PBEsol, quasi-harmonic to first order, at constant pressure gives ZrPtSi (space group F-43m) a heat capacity at constant pressure at 300 K by PBEsol of 69.3 J/(mol K).
PBEsol predicts that NbV (space group #221) has a mean linear thermal expansion coefficient at 300 K of 7.856 10⁻⁶/K, a mean Grüneisen parameter at 300 K of 1.635, a heat capacity at constant pressure at 300 K of 50.02 J/(mol K) and an entropy at 298.15 K of 67.06 J/(mol K).
PBEsol, harmonic, at constant volume predicts that NaSmNiO4 (space group #107) has a harmonic heat capacity at 298 K by PBEsol of 141.4 J/(mol K).
r2SCAN, quasi-harmonic to first order, at constant pressure, with the electrons' part, if any predicts that ScReB2 (space group #62) has a heat capacity at constant pressure at 300 K by r2SCAN of 74.4 J/(mol K).
PBEsol, quasi-harmonic to first order, at constant pressure, with the electrons' part, if any gives Pd2Ga (space group #62) a heat capacity at constant pressure at 300 K by PBEsol of 74.1 J/(mol K).
PET-OMAD-S (machine-learned potential) predicts that Ta (space group Im-3m) has a mean linear thermal expansion coefficient at 300 K of 7.858 10⁻⁶/K, a mean Grüneisen parameter at 300 K of 1.828, a heat capacity at constant pressure at 300 K of 24.65 J/(mol K) and an entropy at 298.15 K of 43.29 J/(mol K). As measured, it has a linear thermal expansion coefficient of 6.3 10⁻⁶/K (298 K, CRC Handbook value), a Grüneisen parameter of 1.64 (300 K, thermodynamic value), a heat capacity of 25 J/(mol K) (273 to 373 K) and a standard entropy of 41.5 J/(mol K) (298 K).
PBEsol predicts that Ga3P2As (space group #156) has an entropy at 298.15 K of 171.54 J/(mol K).
PET-OMAD-S (machine-learned potential) gives shandite-type Ni3Pb2Se2 (space group #166) a lowest optical phonon at the zone centre (negative if imaginary) of 45.53 cm⁻¹, a mean linear thermal expansion coefficient at 300 K of 25.11 10⁻⁶/K, a thermal expansion coefficient across the c axis at 300 K of 29.10 10⁻⁶/K, a thermal expansion coefficient along the c axis at 300 K of 17.13 10⁻⁶/K, a mean Grüneisen parameter at 300 K of 2.141 and a heat capacity at constant pressure at 300 K of 176.33 J/(mol K).
PET-MAD, by thermodynamic integration gives YPtSi2 (space group #71) a melting point by a universal potential of 1763 K, a heat of fusion by a universal potential of 134.0 kJ/mol and a change of volume on melting by a universal potential of 8.6 %.
r2SCAN+rVV10, harmonic gives KI2O5F (space group #7) a ratio of the lowest phonon gap's upper edge to its lower (1 if there is no gap) by r2SCAN of 1.05, a zero-point energy by r2SCAN of 56.0 meV per atom and a vibrational entropy at 298 K by r2SCAN of 248.4 J/(mol K).
PBEsol+DMFT at 600 K gives NaTi2O4 (space group #227) (double counting: following, kelvin: 600) a magnetic ions' share of the states at the poorer edge of the gap by DMFT, taken as 0 if there is no gap or a wide band sets it of 0.0 % and an electronic heat capacity coefficient by DMFT of 13.3 mJ/(mol K²).
LDA predicts that bcc Na (remark: doubtful) has a mean linear thermal expansion coefficient at 300 K of 54.86 10⁻⁶/K, a mean Grüneisen parameter at 300 K of 1.215, a heat capacity at constant pressure at 300 K of 26.31 J/(mol K) and an entropy at 298.15 K of 48.19 J/(mol K). Experimentally, it has a linear thermal expansion coefficient of 71 10⁻⁶/K (253 to 373 K), a Grüneisen parameter of 1.25 (bcc), a heat capacity of 28.2 J/(mol K) (298.15 K, evaluated compilation) and a standard entropy of 51.2 J/(mol K) (298 K).
PBEsol, quasi-harmonic to first order, at constant pressure, with the electrons' part, if any gives rock-salt CaSe a heat capacity at constant pressure at 300 K by PBEsol of 48.6 J/(mol K). When CaSe (Fm-3m) is measured, the heat capacity is 11.5 cal/(mol K) (298.15 K).
PBEsol gives Ga4P3As (space group #160) an entropy at 298.15 K of 221.44 J/(mol K).
PBEsol, harmonic gives TaBe2B2 (space group #139) a ratio of the lowest phonon gap's upper edge to its lower (1 if there is no gap) by PBEsol of 2.03, a zero-point energy by PBEsol of 89.2 meV per atom, a vibrational entropy at 298 K by PBEsol of 63.5 J/(mol K) and a harmonic heat capacity at 298 K by PBEsol of 80.0 J/(mol K).
PBEsol+DMFT at 600 K with a fixed double counting predicts that KNiCoSe2 (space group #21) (double counting: fixed, kelvin: 600) has a magnetic ions' share of the states at the poorer edge of the gap by DMFT, taken as 0 if there is no gap or a wide band sets it of 0.0 % and an electronic heat capacity coefficient by DMFT of 53.5 mJ/(mol K²).